Li4P2O8·4H2O in P21/c
functional: r2SCAN
bulk modulus K: 41 GPa

La2Pt3GaSi4 in Ibam
functional: r2SCAN
bulk modulus K: 135 GPa

YMnSe3 in Pnma
functional: r2SCAN
bulk modulus K: 73 GPa

ZrPd6Bi in P4/mmm
functional: r2SCAN+rVV10
bulk modulus K: 167 GPa

GeTa3S6 in P63/mcm
functional: r2SCAN
bulk modulus K: 74 GPa

NbFe2B in Cmcm
functional: r2SCAN
bulk modulus K: 213 GPa

Ba2PtRhN2 in Pmmm
functional: r2SCAN
bulk modulus K: 100 GPa

zinc-blende BeTe
functional: r2SCAN+rVV10
bulk modulus K: 61 GPa
experiment: bulk modulus = 66.8 GPa (zinc blende (B3), powder, 300 K)